{"compound": "Au4Pd3Y", "space_group": "Immm, orthorhombic", "system": "(100) slab, 4.0 Å thin film", "method": "HSE", "computed band gap [eV]": 0.0}
{"compound": "Pb2Co", "space_group": "I4/mcm, tetragonal", "method": "LDA", "bulk elastic modulus [GPa]": 97}
{"compound": "Al6GaCu10", "space_group": "P-31m, trigonal", "method": "r²SCAN", "V_zz at the Ga nucleus [×10²¹ V/m²]": 1.20, "quadrupole asymmetry parameter for gallium": 0.00, "magnitude of C_Q(Ga) [MHz]": 4.95, "maximum gallium nuclear quadrupole resonance (NQR) frequency [MHz]": 2.48, "V_zz at the Al nucleus [×10²¹ V/m²]": 1.61, "quadrupole asymmetry parameter for aluminum": 0.43}
{"compound": "Na4U3NpN8", "space_group": "R-3m", "method": "r²SCAN", "computed E_g^SOC [eV]": 0.16}
{"compound": "ordered Hg0.25Cd0.75Se0.5Te0.5", "space_group": "R3m, rhombohedral", "method": "MACE-MPA-0 (machine-learned potential)", "G_H [GPa]": 13.16, "aggregate Young's modulus Y (VRH) [GPa]": 35.23, "elastic stiffness c11 [GPa]": 58.60, "elastic stiffness c12 [GPa]": 27.24, "elastic stiffness c13 [GPa]": 22.88, "elastic stiffness c33 [GPa]": 63.92}
{"compound": "Au4Lu", "space_group": "I4/m, tetragonal", "method": "r²SCAN", "plasma frequency along the a axis [eV]": 5.3, "c-axis plasma frequency [eV]": 5.2}
{"compound": "Au3Ca4Sb", "space_group": "I4/mmm, tetragonal", "method": "r²SCAN", "formation energy [eV/atom]": -0.9}
{"compound": "ZnTe", "method": "GGA-PBEsol", "cell volume per atom [Å³ per atom]": 28, "experimental value": "volume 28.22 Å³/atom (diffraction)"}